Q: What does HSE06+SOC give for AsCdInS (R3m)?
A: The undoped Seebeck coefficient (600 K) is -414 μV/K and the undoped Seebeck coefficient (900 K) is -298 μV/K.

Q: What does r²SCAN give for Al4CuIr3Y2 (P-4m2)?
A: The wavelength (dip in reflectance) is 510 nm and the reflectance (dip in reflectance) is 49 %.

Task: estimate the r²SCAN result for B4Fe (Immm).
Answer: computed band gap 0.00 eV
In the lab, B4Fe (Pnnm) shows a band gap of 0 eV (a metal, no gap).

Task: estimate the PET-MAD-S 1.6 (machine-learned potential) result for AlCaPt (P4/nmm).
Answer: lowest optical phonon at the zone centre (negative if imaginary) 84.69 cm⁻¹

Q: What does r²SCAN give for Ga-1212 (Cu2GaO7PrSr2)?
A: The bulk modulus is 126 GPa.

Q: What does r2SCAN+rVV10 shifted to the HSE06 gap give for KS3SbZn (P2_1/m)?
A: The computed onset above band gap is 0.14 eV, the onset of direct absorption at 10 per μm is 3.21 eV, the direct absorption at 589 nm is 0.00 per μm and the efficiency of an ideal solar cell 0.5 μm thick by direct absorption is 7.7 %.

Task: estimate the HSE06+D3 result for a 2D slab of Sb3ScSe4Te2 (Pm) (2L).
Answer: cleavage energy 0.32 J/m2

Task: estimate the r2SCAN+U result for BBa6Mo5O23 (P-1).
Answer: volume 17.0 Å³/atom

Task: estimate the MACE-MPA-0 (machine-learned potential) result for BaSc2S4O12 (P-1).
Answer: volume 16.1 Å³/atom

Task: estimate the r²SCAN result for HfRh4VZn2 (P4/mmm).
Answer: site moments (V) 0.59 μB and site moments (Rh) 0.08 μB

Task: estimate the r2SCAN+rVV10 result for Ag2AlScTe4 (I-4) (temperature: 300 K).
Answer: lattice thermal conductivity within one 100 nm grain (a) 0.51 W/(m K), lattice thermal conductivity within one 100 nm grain (b) 0.51 W/(m K) and lattice thermal conductivity within one 100 nm grain (c) 0.47 W/(m K)

Q: What does r²SCAN give for AuC2Nb4Si (P-6m2)?
A: The absorption of a small sphere in water (400 to 700 nm) is 13 μm²/μm³ and the absorption of a small sphere in water (700 to 1350 nm) is 4.4 μm²/μm³.

Q: What does HSE12 give for AlCu6Ti5 (Immm)?
A: The computed band gap is 0.00 eV.

Q: What does r²SCAN give for BaAu2SnGe (P4/nmm)?
A: The shear modulus is 28.3 GPa, the Young's modulus is 74.7 GPa, the Poisson ratio is 0.32, the density is 9.83 g/cm³, the hydrostatic bulk modulus is 69.5 GPa and the universal anisotropy index is 0.30.

Task: estimate the r²SCAN result for CaZn2Zr (P4/mmm).
Answer: states at the Fermi level per eV per atom of its element (Ca 3d) 0.36, states at the Fermi level per eV per atom of its element (Zr 4d) 0.79 and states at the Fermi level per eV per atom of its element (Zn 3d) 0.009

Task: estimate the r²SCAN result for Co3AlSi5 (C2/c).
Answer: energy of formation -0.38 eV/atom

Task: estimate the r2SCAN+SOC result for electrons in Y2SnSe4 (C2/m) (remark: The undoped crystal's own electrons and holes change the coefficient by 10 μV/K or more up to 10¹⁸ per cm³ at 900 K, and the second set's often at heavier doping and lower temperature too. Those values hang on the gap, and on giving electrons and holes the same relaxation time. r2SCAN usually makes a gap too narrow. HSE06 gives these bands a gap of 1.20 eV).
Answer: Seebeck coefficient at 600 K (doping 1e+18 per cm³) -632 μV/K, Seebeck coefficient at 600 K (doping 1e+19 per cm³) -434 μV/K, Seebeck coefficient at 600 K (doping 1e+20 per cm³) -240 μV/K and Seebeck coefficient at 600 K (doping 1e+21 per cm³) -74 μV/K

Task: estimate the r²SCAN result for Ti4AgC3 (P63/mmc).
Answer: interband ε2 (3 eV) 13 and interband ε2 (5 eV) 8.7

Task: estimate the r2SCAN+rVV10 with HSE06 band edges result for Pmc2_1 AlGaN2 (100) [wurtzite (11-20)] with a Cmcm ZrSi2 (010) overlayer (remark: this method failed a lab check: a barrier's change between two metals on one substrate).
Answer: electron barrier 1.42 eV and hole barrier 2.97 eV

Q: What does r²SCAN give for AlCdGd3S7 (P6_3)?
A: The gap slope with pressure is 16.8 meV/GPa, the computed gap slope with log volume is -0.99 eV, the computed least direct gap slope with log volume is -1.05 eV, the log moment slope with log volume is 0.01 and the hydrostatic bulk modulus is 59.0 GPa.

Task: estimate the r²SCAN result for the 121Sb Mössbauer spectrum of La2Pt4Sb3Zn (P-4m2).
Answer: mean isomer shift against InSb 2.12 mm/s

Q: What does r²SCAN give for N8Sr4Th3U (R-3m)?
A: The net moment is 0.08 μB/atom.

Task: estimate the r2SCAN+U result for Mg2ZnMnO4 (I-42m).
Answer: mean electron mass 0.33 m_e

Task: estimate the r²SCAN result for RuSi7 (R-3).
Answer: energy of formation -0.01 eV/atom